DFT results

Q: What does HSE06 hybrid DFT give for tetragonal YZn2Ga2 (I4/mmm)?
A: The DOS within ~0.2 eV of EF is 0.175 states/eV per atom, the arithmetic mean of the Voigt and Reuss shear moduli is 47.66 GPa, the Hill-averaged Young's modulus is 119.2 GPa, the elastic modulus C11 is 135.4 GPa, the elastic modulus C12 is 36.90 GPa and the elastic modulus C13 is 58.92 GPa.

Task: estimate the r2SCAN+D4 result for monoclinic Zn3Al (C2/m) (+1% biaxial strain in the (010) plane).
Answer: DOS within ~0.2 eV of EF 0.274 states/eV per atom and average vF 13.86 10⁵ m/s

Task: estimate the HSE12s result for hexagonal tungsten carbide (P-6m2) (-3% uniaxial strain along [11-20]).
Answer: DOS within ~0.2 eV of EF 0.091 states/eV per atom, strain energy Es 22.72 meV/atom and uniaxial stress σ (positive in tension) -24.50 GPa

Task: estimate the r2SCAN meta-GGA result for orthorhombic Ca2GaSi (Amm2).
Answer: DOS within ~0.2 eV of EF 0.289 states/eV per atom, average vF 4.547 10⁵ m/s, polarization-averaged intraband plasma energy 2.615 eV and ρ × λ (directional average) 36.17 10⁻¹⁶ Ω m²

Q: What does r2SCAN meta-GGA give for tetragonal Sr2HfNiO6 (P4/mmm) (-0.75% biaxial strain in the (110) plane) (remark: doubtful: the average over energy may be far from the value at the Fermi level itself, and can even change the other way)?
A: The DOS within ~0.2 eV of EF is 0.400 states/eV per atom.

Task: estimate the GGA-PBEsol result for rhombohedral ScFeO3 (R-3c).
Answer: DOS within ~0.2 eV of EF 0.535 states/eV per atom, DOS spin polarization near EF -98.74 % and largest atomic spin magnetic moment 0.872 μB
As measured, ScFeO3 (R3c) has an ordered moment of 3.71 μB (for Fe, roughly, at 5 K).

Q: What does GGA-PBEsol give for hexagonal SrAlGa4 (P6/mmm) (remark: doubtful)?
A: The DOS within ~0.2 eV of EF is 0.351 states/eV per atom.

Q: What does AM05 give for tetragonal ZrNi4S4 (I-42m)?
A: The DOS within ~0.2 eV of EF is 0.837 states/eV per atom.

Q: What does TM give for La4PAsSb2 (P2/m) (+1% uniaxial strain along [001], other dimensions held)?
A: The DOS within ~0.2 eV of EF is 0.124 states/eV per atom.

Q: What does HSE06 hybrid DFT give for tetragonal Sc3RhZn2 (P4/mmm) (on the lattice of Y3RhZn2)?
A: The DOS within ~0.2 eV of EF is 0.573 states/eV per atom.

Task: estimate the r2SCAN-L result for the (110) surface plane of fluorite protactinium dioxide (3.8 Å film).
Answer: DOS within ~0.2 eV of EF 1.534 states/eV per atom

Q: What does HSEsol give for tetragonal RhCuAl2 (P4/mmm)?
A: The DOS within ~0.2 eV of EF is 0.209 states/eV per atom and the average vF is 9.765 10⁵ m/s.

Task: estimate the r2SCAN meta-GGA result for rhombohedral SbNiF6 (R-3).
Answer: DOS within ~0.2 eV of EF 0.198 states/eV per atom, DOS spin polarization near EF -74.94 % and largest atomic spin magnetic moment 1.645 μB

Q: What does OFR2 give for rhombohedral Sc4Ir2Rh (R-3m)?
A: The DOS within ~0.2 eV of EF is 0.588 states/eV per atom.

Task: estimate the SOGGA result for trigonal HgMnSeTe (P3m1) (on the lattice of HgZnSeTe).
Answer: DOS within ~0.2 eV of EF 0.282 states/eV per atom, DOS spin polarization near EF -64.54 % and largest atomic spin magnetic moment 4.290 μB

Q: What does SCAN give for tetragonal WFe2Ni (P4/mmm) (at 5 GPa)?
A: The DOS within ~0.2 eV of EF is 0.465 states/eV per atom, the average vF is 3.961 10⁵ m/s, the DOS spin polarization near EF is -56.01 % and the largest atomic spin magnetic moment is 1.605 μB.

Task: estimate the BEEF-vdW result for tetragonal BaAgIn6 (P4/mmm).
Answer: DOS within ~0.2 eV of EF 0.306 states/eV per atom

Q: What does rSCAN give for trigonal Mg2VO3 (P-3m1) (remark: doubtful: a missing or small moment may come from starting with too little spin, or none)?
A: The DOS within ~0.2 eV of EF is 0.284 states/eV per atom.

Task: estimate the r2SCAN+SOC result for tetragonal Ca4Rh2Au2CN (I4/mmm) (on the lattice of Sr4Rh2Au2CN).
Answer: DOS within ~0.2 eV of EF 0.311 states/eV per atom

Q: What does BLYP give for orthorhombic IrPdO4 (Cmmm) (+2.25% biaxial strain in the (001) plane, other dimensions held)?
A: The DOS within ~0.2 eV of EF is 0.818 states/eV per atom, the DOS spin polarization near EF is 4.26 % and the largest atomic spin magnetic moment is 0.125 μB.

Task: estimate the DFT-LDA result for hexagonal IrCo2Ni (P-6m2).
Answer: DOS within ~0.2 eV of EF 1.387 states/eV per atom, average vF 2.451 10⁵ m/s, DOS spin polarization near EF -20.48 % and largest atomic spin magnetic moment 1.634 μB

Q: What does r2SCAN meta-GGA give for orthorhombic Ca2RuCoSn4 (Amm2) (+1.5% biaxial strain in the (001) plane) (remark: doubtful)?
A: The DOS within ~0.2 eV of EF is 0.484 states/eV per atom.

Q: What does GGA-PBEsol give for NaCsTa2S4 (P-3m1)?
A: The DOS within ~0.2 eV of EF is 0.113 states/eV per atom, the arithmetic mean of the Voigt and Reuss shear moduli is 51.74 GPa, the Hill-averaged Young's modulus is 128.2 GPa, the elastic modulus C11 is 165.2 GPa, the elastic modulus C12 is 53.48 GPa and the elastic modulus C13 is 36.52 GPa.

Task: estimate the PBEsol+SOC result for tetragonal YCoIrGe2 (I-4m2).
Answer: DOS within ~0.2 eV of EF 0.465 states/eV per atom